Simulation summary

compound & symmetry & observed & theory & result \\
\hline
copper(II) metaarsenite & P4$_{2}$/mbc & volume = 14.65 Å³/atom (diffraction), density = 4.49 g/cm³ (trippkeite, single crystal) & DFT (r2SCAN) & mean linear thermal expansion at 300 K 18.6 ppm/K; mean Gruneisen parameter at 300 K 0.73; thermal pressure at 300 K 1.6 MPa/K; zero point swelling 0.67 % of volume; volume at 300 K 15.22 Å³/atom; density at 300 K 4.32 g/cm³ \\
antifluorite Mg2Ge & Fm-3m & linear thermal expansion coefficient = 15 10⁻⁶/K (300 K), Grüneisen parameter = 1.38 (high-temperature value, thermal expansion) & DFT (r2SCAN) & mean linear thermal expansion at 300 K 14.9 ppm/K; mean linear thermal expansion from 300 to 1000 K 15.8 ppm/K; fully quasi harmonic thermal expansion at 300 K 15.8 ppm/K; mean Gruneisen parameter at 300 K 1.37; thermal pressure at 300 K 2.4 MPa/K; zero point swelling 0.71 % of volume \\
BaCr$_{2}$As$_{2}$ & I4/mmm & - & DFT (r2SCAN) & mean linear thermal expansion at 300 K 15.7 ppm/K; mean linear thermal expansion from 300 to 1000 K 16.5 ppm/K; fully quasi harmonic thermal expansion at 300 K 17.1 ppm/K; electrons part of thermal expansion 0.2 ppm/K; mean Gruneisen parameter at 300 K 1.42; thermal pressure at 300 K 2.5 MPa/K \\
MnP-type nickel germanide & - & - & DFT (r2SCAN) & mean linear thermal expansion at 300 K 12.1 ppm/K; fully quasi harmonic thermal expansion at 300 K 12.9 ppm/K; electrons part of thermal expansion 0.1 ppm/K; mean Gruneisen parameter at 300 K 1.78; thermal pressure at 300 K 5.2 MPa/K; zero point swelling 0.52 % of volume \\